| Compound | Space group | System | Functional | Remark | Result | experimental value |
|---|---|---|---|---|---|---|
| CuNaSe4U | P21/m, No. 11 | - | r²SCAN | - | states at Fermi level with spin-orbit coupling 0.19 per eV per atom | - |
| AuCu3S2 | P1, No. 1 | free carriers (electrons) | HSE06 + spin-orbit coupling | - | Seebeck coefficient at 300 K (doping 1e+18 per cm³) -429 μV/K; Seebeck coefficient at 300 K (doping 1e+19 per cm³) -238 μV/K; Seebeck coefficient at 300 K (doping 1e+20 per cm³) -101 μV/K; Seebeck coefficient at 300 K (doping 1e+21 per cm³) -25 μV/K | - |
| Ba2O6SrTe | R-3, No. 148 | - | HSE | - | theoretical band gap 5.3 eV | - |
| LiTi6N7 | R-3 | (12-32) surface | r²SCAN | - | work function 3.0 eV | - |
| hexagonal lithium peroxide | P63/mmc, No. 194 | - | r2SCANh | without LO-TO splitting | top optical phonon 876 cm⁻¹ | highest zone-centre phonon = 790 cm⁻¹ (powder, Raman) |
| selenium monosulfide (SeS) | P212121, No. 19 | - | r2SCAN+rVV10 and r2SCAN | - | electron Frohlich coupling 0.315; electron polaron binding 5.1 meV; electron polaron mass 1.0 m_e; hole Frohlich coupling 0.401; hole polaron binding 6.7 meV; mean longitudinal polar phonon 16 meV | - |
| O6RbU2 | Imma, No. 74 | - | r2SCAN+U | - | electrons per atom (filled shells, O 2p) 4.6; band centre from the valence band top (filled shells, O 2p) -2.92 eV | - |
| C2Hf3S2Ti | P-6m2, No. 187 | - | r²SCAN | - | volume 14 Å³ per atom | - |
| Cu2Al2Te3S | C2 | Si on Al's site | r2SCAN+rVV10 with HSE06 band edges | - | unpaired electrons (charge +1) 0.00; unpaired electrons (charge 0) 1; unpaired electrons (charge -1) 0.00 | - |
| wurtzite zinc(II) sulfide | P63mc, No. 186 | - | r²SCAN | - | rms displacement along one axis (S, 0 K) 4.9 pm; rms displacement along one axis (S, 300 K) 9.1 pm; rms displacement along one axis (Zn, 0 K) 4.7 pm; rms displacement along one axis (Zn, 300 K) 10.3 pm | - |
| NaAg2BiBr4Cl2 | P1 | - | GGA-PBEsol | doubtful | hole mass (harmonic mean over directions) 1.029 m_e | - |
| Ba4PdPt3 | Pmm2, No. 25 | - | r²SCAN | - | electrons per atom (filled shells, Ba 5p) 6.0; band centre from the Fermi level (filled shells, Ba 5p) -13.39 eV; electrons per atom (filled shells, Pd 4d) 9.7; band centre from the Fermi level (filled shells, Pd 4d) -2.20 eV; electrons per atom (filled shells, Pt 5d) 9.5; band centre from the Fermi level (filled shells, Pt 5d) -2.19 eV | - |
| CoNiSi3V | R3m, No. 160 | - | GGA-PBEsol | doubtful | hole mass (harmonic mean over directions) 1.381 m_e | - |
| I41/amd WB(112) on I4/mmm Sr2TiO4(001) | - | - | r2SCAN+rVV10 | - | shortest distance across 1.89 Å; interface dipole 3.26 eV | - |
| GaTiZn2 | P4/mmm, No. 123 | - | vdW-DF2 | - | lowest optical phonon at the zone centre (negative if imaginary) 108.9 cm⁻¹ | - |
| BBaPd4 | Pnma, No. 62 | - | r²SCAN | - | mean Bader basin volume (Ba) 23.2 Å³; mean Bader basin volume (Pd) 18.5 Å³; mean Bader basin volume (B) 7.3 Å³ | - |
| CsEuS3Zn | Cmcm, No. 63 | - | r2SCAN+rVV10 | - | nearest neighbours (Zn–S) 2.31 Å; nearest neighbours (Eu–S) 2.79 Å; nearest neighbours (Cs–S) 3.50 Å | - |
| Sc2OsPt | Fm-3m | - | r²SCAN | - | reflectance (450 nm) 39 %; reflectance (550 nm) 46 %; reflectance (633 nm) 61 %; reflectance (650 nm) 64 % | - |
| Cl2ILi | P63/mmc, No. 194 | - | GGA-PBEsol | without LO-TO splitting | top optical phonon 299 cm⁻¹ | - |
| NPtV3 | Pm-3m, No. 221 | - | optB88-vdW+SOC | - | density of states within about 0.2 eV of the Fermi level 0.955 states/eV per atom | - |
| Cl5NSi2 | P21/c, No. 14 | (010) surface, Cl-terminated, with Cl and Cl beneath | r2SCAN+rVV10 | - | tensile surface stress averaged over directions 0.0 N/m | - |
| Ag2CdSSe3Si | Cm, No. 8 | - | r²SCAN | - | shear modulus 15 GPa; Young's modulus 42 GPa | - |
| MnO7Sr3Ti | I4mm, No. 107 | - | r2SCAN+U | - | electron density of states mass 1.1 m_e; effective density of conduction states at 300 K 2.9e+19 per cm³; distance to the next conduction band of its spin 1.26 eV; hole mass 2.6 m_e; hole density of states mass 4.2 m_e; effective density of valence states at 300 K 2.2e+20 per cm³ | - |
| AgAs2 | P21/c, No. 14 | - | HSE06 + spin-orbit coupling | - | undoped conductivity over relaxation time (600 K) 0.00081 ×10¹⁸ per Ω m s; undoped conductivity over relaxation time (900 K) 0.039 ×10¹⁸ per Ω m s | - |